Computed values

## SrSnSi [C2/m, no. 12]
r2SCAN meta-GGA results
energy above the convex hull: 68 meV atom⁻¹
cohesive energy: 3.70 eV atom⁻¹
Fermi-level density of states: 0.11 per eV per atom
γ_band: 0.78 mJ/(mol K²)
mass density: 4.57 g/cc
E_form (SOC): -0.462 eV atom⁻¹

## Pt2PdIn [P21/m]
r2SCAN meta-GGA results
energy above the convex hull: 50 meV atom⁻¹
cohesive energy: 4.87 eV atom⁻¹
Fermi-level density of states: 0.38 per eV per atom
γ_band: 3.60 mJ/(mol K²)
mass density: 15.64 g/cc
E_form (SOC): -0.383 eV atom⁻¹

## VMoN [Imma], on the lattice of TiMoN
PBEsol+DMFT results
electronic specific-heat coefficient γ: 5.367 mJ/(mol K²)

## PdCo4Ag [F-43m, no. 216]
PBEsol+DMFT results
electronic specific-heat coefficient γ: 226.50 mJ/(mol K²)

## NiWS4 [P2/c, no. 13]
PBEsol+DMFT results
electronic specific-heat coefficient γ: 9.906 mJ/(mol K²)

## Fe [Fm-3m, no. 225], at 5 gigapascals
r2SCAN meta-GGA results
remark: doubtful
average linear thermal expansion coefficient at 300 K: 8.471 ppm/K
mode-averaged Grüneisen parameter at T = 300 K: 2.131
Cp at 300 K: 24.12 J/(mol K)
S_298.15: 25.95 J/(mol K)
experiment: Fe (Im-3m) at ambient pressure: standard entropy = 27.3 J/(mol K) (298.15 K, evaluated compilation); Fe (bcc, Im-3m) at ambient pressure: linear thermal expansion coefficient = 11.8 10⁻⁶/K (293 to 313 K), Grüneisen parameter = 1.6 (298 K, from expansion, compressibility and heat capacity), heat capacity = 25.7 J/(mol K) (293 K)

## Ba6Rh2As [C2/m]
r²SCAN+rVV10 results
energy above the convex hull: 29 meV atom⁻¹
cohesive energy: 3.61 eV atom⁻¹
Fermi-level density of states: 0.49 per eV per atom
γ_band: 10.35 mJ/(mol K²)
mass density: 5.50 g/cc

## Co2FeGe [Fm-3m, no. 225]
a learned potential, quasi-harmonic to first order, at constant pressure, without any electrons' part, on a structure that the potential relaxed and DFT didn't results
molar heat capacity Cp at 300 K using a machine-learning force field: 93.2 J/(mol K)

## SrV7O12 [C2/m, no. 12]
r²SCAN+U results
energy above the convex hull: 108 meV atom⁻¹
Fermi-level density of states: 0.17 per eV per atom
γ_band: 8.2 mJ/(mol K²)
mass density: 5.06 g/cc

## CTi2 [P-3m1]
PBEsol+DMFT results
electronic specific-heat coefficient γ: 4.665 mJ/(mol K²)

## Hf–Al–O–N glass (28.2 at.% Hf, 12.1 at.% Al, 29.8 at.% O and 29.8 at.% N)
r²SCAN+rVV10 results
remark: a learned potential made the glass
lattice vibrational entropy at 300 K: 2.25 k_B per atom
zero point energy EZP: 74.2 meV atom⁻¹

## LaNiSn2 [Cmcm, no. 63]
PBEsol+DMFT results
electronic specific-heat coefficient γ: 5.144 mJ/(mol K²)